Computed values

Task: estimate the PBE result for gamma-TiAl [P4/mmm].
Answer: elastic constant C33 170 GPa, elastic constant C44 112 GPa and elastic constant C66 41.4 GPa

Task: estimate the HSE06 result for ZnGeN2 [R-3m] (+2% biaxial strain in the (10-10) plane).
Answer: calculated band gap 1.73 eV
When unstrained ZnGeN2 (Pna21) is measured, the band gap is 3.4 eV (direct).

Q: What does r2SCAN+U give for rhombohedral double perovskite La2NiMnO6?
A: The other spins edge below the valence band top is 0.61 eV and the other spins edge above the conduction band bottom is 1.02 eV.

Task: estimate the r2SCAN+U result for hexagonal perovskite RbNiCl3 (temperature: 300 K).
Answer: median speed (heat carriers along the best direction) 2.9 km/s and median lifetime (heat carriers along the best direction) 1.8 ps

Q: What does PBEsol give for MnPt2Al [Cmmm] (remark: not the ground state)?
A: The magnetic moment is 1.02 μB/atom.

Q: What does r2SCAN give for LaNiSi [P21/c]?
A: The colour CIELAB (L*) is 77, the colour CIELAB (a*) is -3, the colour CIELAB (b*) is 4 and the colour CIELAB (C*) is 5.

Task: estimate the r2SCAN+rVV10 result for KHgAsSe3 [P21/m].
Answer: electrons per atom (filled shells, As 4p) 2.7, electrons per atom (filled shells, Se 4p) 4.7 and band centre from the valence band top (filled shells, Se 4p) -2.11 eV

Q: What does r2SCAN+D3(BJ) give for C46H54Si2 [P-1] (remark: doubtful: the cell isn't fully relaxed)?
A: The hole mass (harmonic mean over directions) is 2.289 m_e.

Q: What does r2SCAN give for NaZr4C2O4 [P2/m]?
A: The shear modulus is 63 GPa and the Young's modulus is 155 GPa.

Q: What does r2SCAN+rVV10 give for K2AgTaSe4 [Fddd]?
A: The field gradient Vzz (K) is 0.67 ×10²¹ V/m², the field gradient's asymmetry (K) is 0.38, the quadrupole coupling size (K) is 0.982 MHz, the highest NQR line (K) is 0.502 MHz, the field gradient Vzz (Ag) is -4.65 ×10²¹ V/m² and the field gradient's asymmetry (Ag) is 0.21.

Task: estimate the r2SCAN result for the complex formed by a vacant molybdenum site and a phosphorus-for-sulfur substitution (VMo–PS) in 2H-MoS2 (remark: P_S–v_Mo(+1) can rearrange into a lower defect; P_S–v_Mo(0) can rearrange into a lower defect; P_S–v_Mo can rearrange into a lower defect; at or just beyond a band edge in HSE06).
Answer: transition level above valence band (+1/0) -0.23 eV

Task: estimate the r2SCAN result for CaEu2B10O19 [C2].
Answer: effective density of valence states at 300 K 6.4e+20 per cm³, distance to the next valence band of its spin 0.04 eV and distance to the valence top of the other spin 0.23 eV

Q: What does PBEsol give for Mg2AuAlTe4 [I-42m] (remark: doubtful)?
A: The mean electronic relative permittivity is 8.206 and the long-wavelength refractive index (mean over directions) is 2.865.

Q: What does r2SCAN give for Mg4B6O12S [I-43m] (remark: without LO-TO splitting)?
A: The highest zone-center phonon is 1099 cm-1.

Q: What does r2SCAN give for LaRh6Si4 [P-6m2]?
A: The nearest neighbours (Rh–Si) is 2.42 Å and the nearest neighbours (La–Rh) is 3.10 Å.

Task: estimate the r2SCAN+U+rVV10 result for Rb4FeSbCl12 [P4/mmm].
Answer: field gradient Vzz (Sb) -0.47 ×10²¹ V/m², field gradient's asymmetry (Sb) 0.00, quadrupole coupling size (Sb) 6.15 MHz and highest NQR line (Sb) 1.84 MHz

Q: What does SevenNet-0 (machine-learned potential) give for ordered Mg0.4Cd0.6Se0.6Te0.4 [R3m] (uniaxial [0001] strain of -2.4%)?
A: The energy relative to the unstrained cell is 2.660 meV/atom and the uniaxial stress, positive in tension is -1.121 GPa.

Task: estimate the r2SCAN+D3(BJ) result for TiPt3S6Te2 [P3m1].
Answer: magnetic moment 0.04 μB/atom

Q: What does r2SCAN give for Hf3Nb2Ga3(10-11) [P63/mcm] (2 Hf termination above Ga and, on the other side, Ga termination above Nb)?
A: The mean surface energy is 2.35 J/m² and the mean tensile surface stress averaged over directions is 1.5 N/m.

Task: estimate the r2SCAN+U result for gamma-Ni2SiO4.
Answer: energy above hull 0.0 meV/atom and density 5.32 g/cm³
Experimentally, it has a density of 5.351 g/cm³ (spinel, single crystal, 298 K).

Q: What does r2SCAN give for SrMgGa4 [P6/mmm]?
A: The bulk modulus is 50 GPa.

Task: estimate the r2SCAN+U result for BaCoF4 [Cc].
Answer: energy above hull 2 meV/atom and density 5.04 g/cm³
As measured, BaCoF4 (Cmc21) has a density of 4.98 g/cm³ (single crystal).

Task: estimate the r2SCAN + spin-orbit coupling result for holes in BaV2O6 [P-31m].
Answer: Seebeck coefficient at 900 K (doping 1e+18 per cm³) 721 μV/K, Seebeck coefficient at 900 K (doping 1e+19 per cm³) 524 μV/K, Seebeck coefficient at 900 K (doping 1e+20 per cm³) 332 μV/K and Seebeck coefficient at 900 K (doping 1e+21 per cm³) 175 μV/K

Task: estimate the r2SCAN+U result for Rb2Cu2NiF6 [C2/m].
Answer: magnetic moment 0.00 μB/atom

Task: estimate the r2SCAN result for Ti6Co5Pt [Immm].
Answer: volume 13.8 Å³/atom

Q: What does PET-OMAD-S+D3(BJ) (machine-learned potential) give for KLi2Sb [R-3m] (remark: doubtful)?
A: The mean lattice thermal conductivity at 300 K is 2.969 W/(m K), the lattice thermal conductivity across the c axis at 300 K is 3.924 W/(m K), the lattice thermal conductivity along the c axis at 300 K is 1.061 W/(m K) and the mean lattice thermal conductivity at 300 K with a single isotope of each element is 3.030 W/(m K).

Task: estimate the PBEsol result for Ba5BiSbO2 [Cm].
Answer: hole mass (harmonic mean over directions) 1.096 m_e

Q: What does r2SCAN give for AgGaAl [P3m1]?
A: The shear modulus is 39.8 GPa, the Young's modulus is 104 GPa, the Poisson ratio is 0.31, the density is 6.79 g/cm³, the hydrostatic bulk modulus is 88.6 GPa and the universal anisotropy index is 0.73.

Q: What does r2SCAN give for LaAl3(BO3)4 [R32] (at 300 K)?
A: The lattice thermal conductivity within one 100 nm grain (a) is 7.7 W/(m K), the lattice thermal conductivity within one 100 nm grain (b) is 7.7 W/(m K) and the lattice thermal conductivity within one 100 nm grain (c) is 6.8 W/(m K).

Q: What does LDA give for ordered Cd0.5Zn0.5GeSb2 [I-4]?
A: The shear modulus (Hill average) is 27.12 GPa, the Young's modulus (Hill average) is 69.47 GPa, the elastic constant C11 is 78.28 GPa, the elastic constant C12 is 40.64 GPa, the elastic constant C13 is 40.42 GPa and the elastic constant C33 is 76.11 GPa.

Task: estimate the r2SCAN result for NiCr2S4(1 0 0) [C2/m] (a half layer of Ni termination above S).
Answer: work function 5.79 eV

Task: estimate the r2SCAN+rVV10 result for PbSb2O6-type CaSb2O6.
Answer: volume 13.2 Å³/atom
Experiment gives it a volume of 13.27 Å³/atom (294 K, diffraction).